Computed values

[PBEsol] Nb2AsP in P-6m2: wavenumber of the lowest-lying optical phonon at the Brillouin zone centre (negative if imaginary) = 209.4 cm⁻¹
[PET-OMat-S (machine-learned potential)] HfVMoC2 in R3m (remark: without LO-TO splitting): highest optical phonon frequency at Γ = 652 cm⁻¹
[r2SCAN] GeAsSe in Pnna: ε_inf = 7.89, lowest zone-centre optical mode frequency = 19 cm⁻¹, highest zone-centre phonon wavenumber with the longitudinal-optical (LO) correction = 322 cm⁻¹
[Boltzmann equation in PET-MAD, on a structure that the potential relaxed and DFT didn't] spinel ZnSc2S4, temperature: 300, grain: 50: mean phonon thermal conductivity κ_ph at 300 K from the Peierls-Boltzmann equation with a learned interatomic potential = 9.80 W/(m K), MLIP-BTE lattice thermal conductivity κ_L in the best-conducting direction at 300 K = 9.80 W/(m K), LTC in the most thermally resistive direction at 300 K from the phonon Boltzmann equation with MLIP force constants = 9.80 W/(m K), κ_L,max/κ_L,min at 300 K (MLIP, BTE) = 1.00, average isotopically pure lattice thermal conductivity at 300 K (BTE, machine-learning potential) = 9.89 W/(m K), MLIP-BTE average phonon linewidth normalized by frequency at 300 K = 1.4 %
[r2SCAN] K4P2O7 in P63/mmc: volume per atom = 17 Å^3/atom
[EAM (force field)] hcp Ru: wavenumber of the lowest-lying optical phonon at the Brillouin zone centre (negative if imaginary) = 159.4 cm⁻¹
[r2SCAN] K3SbS4 in I-43m: volume per atom = 29 Å^3/atom [experiment: K3SbS4 (Cmc21): volume 29.12 Å³/atom (diffraction)]
[r2SCAN+rVV10] Li2ZnCl4 in I-42m: calculated density = 2.35 g/cm^3, decomposition energy ΔE_d (compound minus competing phases) = 21 meV per atom, E_coh per atom = 3.26 eV per atom
[WC] K2PdBr4 in P4/mmm: CBM effective mass = 0.78 m0
[MS2] GaBAs2 in P-4m2, +2% biaxial strain in the (001) plane: computed E_g (direct) = 0.994 eV
[r2SCAN] Rb4Pb2Zr3O7 in P-1: calculated density = 4.62 g/cm^3, decomposition energy ΔE_d (compound minus competing phases) = 41 meV per atom, E_coh per atom = 5.32 eV per atom
[SevenNet-l3i5 (machine-learned potential)] Y3TiN4 in Pm-3m: wavenumber of the lowest-lying optical phonon at the Brillouin zone centre (negative if imaginary) = -333.0 cm⁻¹
[r2SCAN] Pa3P4 in I-43d: volume per atom = 20 Å^3/atom [experiment: volume 20.00 Å³/atom (diffraction)]
[PBEsol] zinc-blende CdS, +1.5% isotropic strain within the (001) plane: wavenumber of the lowest-lying optical phonon at the Brillouin zone centre (negative if imaginary) = 226.3 cm⁻¹
[r2SCAN] Ag6CdO8 in Fm-3m: calculated density = 6.11 g/cm^3, E_coh per atom = 3.02 eV per atom, D(E_F) = 0.461 per eV per atom
[LDA] CaMg2Sb2 in P-3m1, under 3 GPa pressure: volume per atom = 26 Å^3/atom [experiment: CaMg2Sb2 (P-3m1) at ambient pressure: volume 28.51 Å³/atom (diffraction)]